{"compound": "Ca2AgGa3", "space_group": "Cm", "method": "r2SCAN meta-GGA", "energy above the ground-state hull [meV per atom]": 10, "cohesive energy E_c [eV per atom]": 3.12, "D(E_F) [per eV per atom]": 0.42, "band-structure Sommerfeld coefficient γ_band [mJ/(mol K²)]": 6.00, "density [g/cm^3]": 5.13}
{"compound": "TiS", "space_group": "P-6m2", "method": "PBEsol+DMFT", "electronic specific heat coefficient [mJ/(mol K²)]": 0.848}
{"compound": "amorphous 55.6ZrO2·33.3TiO2·11.1La2O3", "method": "r²SCAN+rVV10", "remark": "a learned potential made the glass", "vibrational entropy at 300 K [k_B per atom]": 2.36, "zero-point energy (ZPE) [meV per atom]": 67.2}
{"compound": "Ti3Ni2Zn3", "space_group": "P-62m", "method": "PBEsol+DMFT", "electronic specific heat coefficient [mJ/(mol K²)]": 18.608}
{"compound": "CaTi2Al20", "space_group": "Fd-3m", "method": "r2SCAN meta-GGA", "energy above the ground-state hull [meV per atom]": 0.0, "cohesive energy E_c [eV per atom]": 3.83, "D(E_F) [per eV per atom]": 0.30, "band-structure Sommerfeld coefficient γ_band [mJ/(mol K²)]": 16.6, "density [g/cm^3]": 2.88}
{"compound": "L21 Pd2TiAl", "method": "r2SCAN meta-GGA", "energy above the ground-state hull [meV per atom]": 0.0, "cohesive energy E_c [eV per atom]": 4.89, "D(E_F) [per eV per atom]": 0.82, "band-structure Sommerfeld coefficient γ_band [mJ/(mol K²)]": 7.68, "density [g/cm^3]": 7.98}
{"compound": "NaTi2O4", "space_group": "Fd-3m", "method": "PBEsol+DMFT", "electronic specific heat coefficient [mJ/(mol K²)]": 12.915}
{"compound": "C15 YCo2", "measured": "Sommerfeld coefficient 36.3 mJ/(mol K²)", "method": "PBEsol+DMFT", "electronic specific heat coefficient [mJ/(mol K²)]": 11.886}
{"compound": "(10-10) Ti2Cu3Si surface", "space_group": "P6_3/mmc", "system": "4.2 Å film", "method": "PBEsol+DMFT", "electronic specific heat coefficient [mJ/(mol K²)]": 49.140}
{"compound": "Mg4Sn5", "space_group": "I4/mmm", "method": "r2SCAN meta-GGA", "energy above the ground-state hull [meV per atom]": 206, "cohesive energy E_c [eV per atom]": 2.54, "D(E_F) [per eV per atom]": 0.49, "band-structure Sommerfeld coefficient γ_band [mJ/(mol K²)]": 10.35, "density [g/cm^3]": 5.21, "DFT+SOC formation energy [eV per atom]": 0.035}
{"compound": "Cu3Al with Ag on 7 of 18 Cu sites", "method": "r2SCAN meta-GGA", "remark": "it fails the test of stability", "ΔV/V on formation from the elements [%]": -2.63, "formation energy (E_form) [eV/atom]": -0.0940, "signed distance to the convex hull of competing phases (negative if stable) [eV/atom]": 0.0702}
{"compound": "Na4P2S6", "space_group": "C2/m", "method": "r2SCAN meta-GGA", "S_vib at 50 K [J/(mol K)]": 35, "S_vib at 100 K [J/(mol K)]": 114, "S_vib at 200 K [J/(mol K)]": 251, "S_vib at 298 K [J/(mol K)]": 350, "S_vib at 600 K [J/(mol K)]": 545, "S_vib at 1000 K [J/(mol K)]": 694}
{"compound": "Zr9C2N4", "space_group": "P-3c1", "method": "r²SCAN, harmonic, at constant volume", "C_v (r2SCAN, harmonic, T = 298 K) [J/(mol K)]": 308}
{"compound": "Ni6CuAu", "space_group": "P2/m", "method": "PBEsol+DMFT", "electronic specific heat coefficient [mJ/(mol K²)]": 151.52}
{"compound": "SrNi2As2", "space_group": "I4/mmm", "method": "r2SCAN meta-GGA", "constant-volume heat capacity at 50 K [J/(mol K)]": 45.5, "constant-volume heat capacity at 100 K [J/(mol K)]": 86.0, "constant-volume heat capacity at 200 K [J/(mol K)]": 112.0, "constant-volume heat capacity at 298 K [J/(mol K)]": 119.0, "constant-volume heat capacity at 600 K [J/(mol K)]": 123.0, "constant-volume heat capacity at 1000 K [J/(mol K)]": 124.0}
{"compound": "BaPd2InGe", "space_group": "P4/nmm", "method": "r2SCAN meta-GGA", "energy above the ground-state hull [meV per atom]": 24, "cohesive energy E_c [eV per atom]": 4.00, "D(E_F) [per eV per atom]": 0.62, "band-structure Sommerfeld coefficient γ_band [mJ/(mol K²)]": 7.30, "density [g/cm^3]": 7.90}
{"compound": "Cu4Al3", "space_group": "R-3", "measured": "Cu4Al3 (ζ): density 5.6 g/cm³", "method": "r2SCAN meta-GGA", "energy above the ground-state hull [meV per atom]": 24, "cohesive energy E_c [eV per atom]": 3.98, "D(E_F) [per eV per atom]": 0.15, "band-structure Sommerfeld coefficient γ_band [mJ/(mol K²)]": 2.45, "density [g/cm^3]": 6.30}
{"compound": "Hf3TiN2", "space_group": "Amm2", "method": "r2SCAN meta-GGA", "energy above the ground-state hull [meV per atom]": 35, "cohesive energy E_c [eV per atom]": 6.91, "D(E_F) [per eV per atom]": 0.42, "band-structure Sommerfeld coefficient γ_band [mJ/(mol K²)]": 5.94, "density [g/cm^3]": 11.59, "DFT+SOC formation energy [eV per atom]": -1.354}
{"compound": "TaW5Mo4", "space_group": "P4/mmm", "system": "+3% biaxial strain in the (001) plane, other dimensions held", "method": "PBEsol+DMFT", "electronic specific heat coefficient [mJ/(mol K²)]": 15.13}
{"compound": "PbSeO4", "space_group": "P21/c", "measured": "standard entropy 167.8 J/(mol K) (298 K)", "method": "r2SCAN meta-GGA", "S_vib at 50 K [J/(mol K)]": 25.2, "S_vib at 100 K [J/(mol K)]": 61.8, "S_vib at 200 K [J/(mol K)]": 118.8, "S_vib at 298 K [J/(mol K)]": 160.8, "S_vib at 600 K [J/(mol K)]": 249.6, "S_vib at 1000 K [J/(mol K)]": 322.2}
{"compound": "Sc2TaCo5B2", "space_group": "P4/mbm", "method": "r2SCAN meta-GGA", "energy above the ground-state hull [meV per atom]": 27, "cohesive energy E_c [eV per atom]": 5.63, "D(E_F) [per eV per atom]": 0.30, "band-structure Sommerfeld coefficient γ_band [mJ/(mol K²)]": 7.1, "density [g/cm^3]": 8.31, "DFT+SOC formation energy [eV per atom]": -0.427}
{"compound": "Au4GaBi5", "space_group": "C2/m", "method": "r²SCAN+rVV10", "energy above the ground-state hull [meV per atom]": 89, "cohesive energy E_c [eV per atom]": 3.06, "D(E_F) [per eV per atom]": 0.40, "band-structure Sommerfeld coefficient γ_band [mJ/(mol K²)]": 9.4, "density [g/cm^3]": 12.47, "DFT+SOC formation energy [eV per atom]": 0.053}
{"compound": "Sr2Pd4AuGa3", "space_group": "P-4m2", "method": "r2SCAN meta-GGA", "energy above the ground-state hull [meV per atom]": 99, "cohesive energy E_c [eV per atom]": 3.90, "D(E_F) [per eV per atom]": 0.46, "band-structure Sommerfeld coefficient γ_band [mJ/(mol K²)]": 10.9, "density [g/cm^3]": 8.25, "DFT+SOC formation energy [eV per atom]": -0.701}
{"compound": "La5GeSe4", "space_group": "I4/m", "method": "r²SCAN+rVV10", "energy above the ground-state hull [meV per atom]": 1, "cohesive energy E_c [eV per atom]": 5.68, "D(E_F) [per eV per atom]": 0.46, "band-structure Sommerfeld coefficient γ_band [mJ/(mol K²)]": 10.8, "density [g/cm^3]": 6.27}
{"compound": "PtS", "space_group": "P4_2/m", "measured": "PtS (P42/mmc): standard entropy 55.06 J/(mol K) (298.15 K, third-law entropy from heat capacity)", "method": "r2SCAN meta-GGA", "S_vib at 50 K [J/(mol K)]": 5.6, "S_vib at 100 K [J/(mol K)]": 17.4, "S_vib at 200 K [J/(mol K)]": 38.6, "S_vib at 298 K [J/(mol K)]": 55.0, "S_vib at 600 K [J/(mol K)]": 87.2, "S_vib at 1000 K [J/(mol K)]": 112.2}
{"compound": "AuGaSi", "space_group": "C2/m", "method": "r2SCAN meta-GGA", "energy above the ground-state hull [meV per atom]": 125, "cohesive energy E_c [eV per atom]": 3.66, "D(E_F) [per eV per atom]": 0.29, "band-structure Sommerfeld coefficient γ_band [mJ/(mol K²)]": 2.04, "density [g/cm^3]": 8.97, "DFT+SOC formation energy [eV per atom]": -0.043}
{"compound": "ZnMnFe4O8", "space_group": "F-43m", "method": "r²SCAN+U", "S_vib at 50 K [J/(mol K)]": 10, "S_vib at 100 K [J/(mol K)]": 50, "S_vib at 200 K [J/(mol K)]": 157, "S_vib at 298 K [J/(mol K)]": 255, "S_vib at 600 K [J/(mol K)]": 468, "S_vib at 1000 K [J/(mol K)]": 638}
{"compound": "Sr2CrN3", "space_group": "Cmcm", "method": "r2SCAN meta-GGA", "energy above the ground-state hull [meV per atom]": 104, "cohesive energy E_c [eV per atom]": 4.56, "D(E_F) [per eV per atom]": 0.33, "band-structure Sommerfeld coefficient γ_band [mJ/(mol K²)]": 4.68, "density [g/cm^3]": 4.58}
{"compound": "IrPtAg", "space_group": "P4/nmm", "method": "r2SCAN meta-GGA", "energy above the ground-state hull [meV per atom]": 57, "cohesive energy E_c [eV per atom]": 5.22, "D(E_F) [per eV per atom]": 0.61, "band-structure Sommerfeld coefficient γ_band [mJ/(mol K²)]": 4.29, "density [g/cm^3]": 17.74, "DFT+SOC formation energy [eV per atom]": 0.006}
{"compound": "La3CoC4", "space_group": "C2/m", "method": "r2SCAN meta-GGA", "energy above the ground-state hull [meV per atom]": 0.0, "cohesive energy E_c [eV per atom]": 6.19, "D(E_F) [per eV per atom]": 0.19, "band-structure Sommerfeld coefficient γ_band [mJ/(mol K²)]": 3.52, "density [g/cm^3]": 6.39}
{"compound": "WMnB2", "space_group": "Amm2", "method": "r2SCAN meta-GGA", "energy above the ground-state hull [meV per atom]": 0.0, "cohesive energy E_c [eV per atom]": 6.33, "D(E_F) [per eV per atom]": 0.20, "band-structure Sommerfeld coefficient γ_band [mJ/(mol K²)]": 1.92, "density [g/cm^3]": 11.3, "DFT+SOC formation energy [eV per atom]": -0.425}
{"compound": "MoPtSe2Te2", "space_group": "P-3m1", "method": "PBEsol+DMFT", "electronic specific heat coefficient [mJ/(mol K²)]": 3.102}